We ran r²SCAN on Sc5Pt4Au [P4/mmm] and found that its formation enthalpy is -1.22 eV atom⁻¹.
We ran LDA on CoPtNi₂Si₅ [P3m1, #156] (remark: doubtful: it includes the strain energy of another functional's geometry) and found that its formation enthalpy is -0.48 eV atom⁻¹.
We ran r²SCAN on BaNpMoO₆ [P312, #149] and found that its formation enthalpy is -2.88 eV atom⁻¹.
When Ta₂Nb₂CN [P3̄m1, #164] is calculated with PBEsol, the formation enthalpy is -0.81 eV atom⁻¹.
We ran r²SCAN on YPd₇Te₂ [I4/mmm, #139] and found that its formation enthalpy is -0.52 eV atom⁻¹.
We ran PBE on samarium orthochromite (SmCrO₃) [Pnma, #62] and found that its formation enthalpy is -2.75 eV atom⁻¹.
When KIrHCl₆ [P1, #1] is calculated with r2SCAN+rVV10, the formation enthalpy is -1.02 eV atom⁻¹.
When CsPdTe [Pnma, #62] is calculated with PBEsol, the formation enthalpy is -0.65 eV atom⁻¹.
When Zr₄GeC₂S [P6̄m2, #187] is calculated with HSE06 (remark: doubtful: it includes the strain energy of another functional's geometry), the formation enthalpy is -1.24 eV atom⁻¹.
When Au2Al [P63/mmc] is calculated with RPA@r2SCAN, the formation enthalpy is -0.27 eV atom⁻¹. As measured, Au2Al (γ) has a formation enthalpy of -104.7 kJ/mol, or -0.3617 eV/atom.
We ran PBEsol on Y₈C₂Bi₃Sb [Amm2, #38] and found that its formation enthalpy is -0.77 eV atom⁻¹.
We ran r2SCAN+U on vanadium trifluoride (VF₃) [R3̄c, #167] and found that its formation enthalpy is -3.19 eV atom⁻¹. In the lab, it shows a formation enthalpy of -1263 kJ/mol (quoted experimental enthalpy).
We ran r2SCAN+U on LiTlCe₂Br₈ [P2/m, #10] and found that its formation enthalpy is -1.89 eV atom⁻¹.
We ran r²SCAN on MnFeCo₄AlSi [P4/mmm, #123] and found that its formation enthalpy is -0.43 eV atom⁻¹.
When Ba₂LuO₃(O₂) [Pmmn, #59] is calculated with r²SCAN, the formation enthalpy is -2.66 eV atom⁻¹.
We ran r2SCAN+rVV10 on tripotassium phosphide (K₃P) [P6₃/mmc, #194] and found that its formation enthalpy is -0.36 eV atom⁻¹.
When ordered YIn₀.₈Ga₀.₂ [P4/mmm, #123] is calculated with r²SCAN, the formation enthalpy is -0.61 eV atom⁻¹.
We ran r²SCAN on Ti5Si3B [P63/mcm] and found that its formation enthalpy is -0.83 eV atom⁻¹.
We ran r²SCAN on La₂Pt₄InGe₃ [P4̄m2, #115] and found that its formation enthalpy is -0.99 eV atom⁻¹.
We ran r²SCAN on Ta₃Fe₂Si [P1̄, #2] and found that its formation enthalpy is -0.35 eV atom⁻¹.
When Zr4As3P [P-3m1] is calculated with r²SCAN, the formation enthalpy is -1.42 eV atom⁻¹.
We ran r²SCAN on nickel monotelluride (NiTe) [R3m, #160] and found that its formation enthalpy is -0.19 eV atom⁻¹. Experimentally, NiTe (P63/mmc) has a formation enthalpy of -39 kJ/mol, or -0.2 eV/atom (298 K).
When NiRh5 [Pmmm] is calculated with r²SCAN, the formation enthalpy is 0.02 eV atom⁻¹.
When In4BP4Sb [Imm2] is calculated with r2SCAN+rVV10 (remark: doubtful: it includes the strain energy of another functional's geometry), the formation enthalpy is -0.03 eV atom⁻¹.